Computed values

PtS2SnTe2 (space group P2/m, monoclinic), ε = -3.6% along [100], all other strain components zero
functional: HSE06+D3(BJ)
theoretical band gap: 0.00 eV

CrCs8FN9O5 (space group P1, triclinic)
functional: r2SCAN+rVV10
theoretical band gap: 0.94 eV

AlPb2Zr5 (space group I4/mcm, tetragonal), (101)-oriented surface, 7.4-Å-thick slab
functional: r2SCAN+rVV10
theoretical band gap: 0.00 eV

LaSi2 (space group P63mc)
functional: HISS+SOC
theoretical band gap: 0.00 eV
measured: LaSi2 (I41/amd): band gap = 0 eV (a metal, no gap)